Simulation summary

1. rhombohedral Np<sub>3</sub>Tl<sub>2</sub>KO<sub>12</sub> (R-3m): DFT (r2SCAN) calculated E<sub>gap</sub> 0.87 eV
2. rhombohedral Pu<sub>3</sub>HgRb<sub>4</sub>S<sub>8</sub> (R-3m): hybrid DFT (HSE06) calculated E<sub>gap</sub> 0.00 eV
3. monoclinic NiZrHfS<sub>4</sub> (Cm): r2SCAN+rVV10 calculated E<sub>gap</sub> 0.19 eV
4. orthorhombic SrN<sub>6</sub> (Fddd), at 7.5 GPa: optB88-vdW calculated E<sub>gap</sub> 3.78 eV
5. rhombohedral Cu<sub>2</sub>NiLa (R3m): DFT (r2SCAN) calculated E<sub>gap</sub> 0.00 eV
6. cubic Ir<sub>7</sub>Sc<sub>4</sub>Si<sub>6</sub> (Im-3m): DFT (r2SCAN) calculated E<sub>gap</sub> 0.00 eV
7. rhombohedral BS: optB86b-vdW calculated E<sub>gap</sub> 1.99 eV [experiment: optical gap = 3.1 eV (rhombohedral (r-BS), powder, absorption onset at 400 nm, p-type, UV-vis absorption)]
8. monoclinic InRbCsCl<sub>3</sub> (C2/m): hybrid DFT (HSE06) calculated E<sub>gap</sub> 2.06 eV
9. hexagonal ordered Ge<sub>0.5</sub>Si<sub>0.5</sub>C (P-6m2), at 3 GPa: HSE06+D3(BJ) calculated E<sub>gap</sub> 2.02 eV
10. tetragonal Au<sub>2</sub>NpSi<sub>2</sub> (I4/mmm): hybrid DFT (HSE06) calculated E<sub>gap</sub> 0.00 eV
11. trigonal ordered ZnS<sub>0.125</sub>Se<sub>0.875</sub> (P3m1): hybrid DFT (HSE06) calculated E<sub>gap</sub> 2.50 eV
12. orthorhombic AlAgTaTi (Pmmm): HISS calculated E<sub>gap</sub> 0.00 eV
13. monoclinic Er<sub>2</sub>K<sub>2</sub>B<sub>2</sub>TeO<sub>10</sub> (P2<sub>1</sub>/c): hybrid DFT (HSE06) (remark: 4f levels left out) calculated E<sub>gap</sub> 5.09 eV
14. Be(IO3)2 (C2/c): hybrid DFT (HSE06) calculated E<sub>gap</sub> 4.95 eV
15. tetragonal InTlTe<sub>2</sub> (I4/mcm), at the r2SCAN+rVV10 geometry: DD-r2SCANH with spin-orbit coupling calculated E<sub>gap</sub> 0.98 eV [experiment: band gap = 0.86 eV (indirect)]
16. rhombohedral HgCo<sub>2</sub>RhSc<sub>4</sub> (R-3m): hybrid DFT (HSE06) calculated E<sub>gap</sub> 0.00 eV
17. orthorhombic ZnSiN<sub>2</sub>, ε<sub>biax</sub> = -0.5% in the (001) plane: HISS calculated E<sub>gap</sub> 5.88 eV
18. triclinic C<sub>12</sub>H<sub>8</sub>F<sub>3</sub>N<sub>3</sub>O (P-1): hybrid DFT (HSE06) calculated E<sub>gap</sub> 3.35 eV
19. hexagonal In<sub>2</sub>BaO<sub>4</sub> (P6<sub>3</sub>/mmc): r2SCANh calculated E<sub>gap</sub> 2.14 eV [experiment: In2BaO4 (monoclinic, P21/c): band gap = 2.8 eV (powder, diffuse reflectance)]
20. triclinic Ga<sub>4</sub>AlNP<sub>4</sub> (P1), -2.4% (001) biaxial strain, out-of-plane dimension fixed: DFT-PBEsol calculated E<sub>gap</sub> 1.35 eV
21. orthorhombic NiVSi (Imma): HISS calculated E<sub>gap</sub> 0.00 eV
22. Ni7GaBi2As2 (I4/mmm): DFT (r2SCAN) calculated E<sub>gap</sub> 0.00 eV
23. rhombohedral Fe<sub>3</sub>Na<sub>2</sub>Cl<sub>8</sub> (R-3): hybrid DFT (HSE06) calculated E<sub>gap</sub> 3.87 eV
24. rhombohedral Sr<sub>4</sub>RaCl<sub>10</sub> (R-3m): hybrid DFT (HSE06) calculated E<sub>gap</sub> 6.49 eV